ZnGa2O4 (space group Imma) was studied in DFT (r2SCAN), where its static relative permittivity equals 11.4. In experiments on ZnGa2O4 (Fd-3m), the static permittivity is 10.5 (microwave Hakki-Coleman resonator).
Within DFT (r2SCAN), orthorhombic Be1 K1 O4 P1 (space group No. 33) is found to have a mean atomic volume of 12.5 Å³/atom. In experiments on it, the volume is 12.51 Å³/atom (diffraction).